First-principles data

Formula, Symmetry, Functional, V/N [Å3/atom], experiment
ordered GeTe₀.₂₅Se₀.₇₅, Pmn2₁, r2SCAN+rVV10, 24.2, -
cesium thallium zinc fluoride Cs₂TlZn₃F₁₂, R3̄m, r2SCAN, 16.3, -
indium gallium aluminum nitride InGa₃Al₃N₇, R3m, r2SCAN, 11.5, -
MgCr₂O(PO₄)₂, Pnma, r2SCAN+U, 11.0, -
hafnium titanium indium carbide HfTiInC, P6₃mc, r2SCAN, 16.3, -
ZrTi5, Cmmm, r2SCAN, 18.4, -
RhNb5Te12, C2/m, r2SCAN+rVV10, 27.2, -
calcium tin sulfide Ca₂SnS₄, Pbam, vdW-DF-cx, 22.3, -
lithium lead gallium bromide LiPb₂GaBr₆, R3, r2SCAN+rVV10, 32.0, -
Hf4SbAs3Bi4, I4mm, r2SCAN, 24.5, -
wurtzite GeC, P6₃mc, PBEsol, 11.9, -
pyrochlore AgSbO₃, -, rVV10, 14.3, "volume = 13.44 Å³/atom (298 K, diffraction)"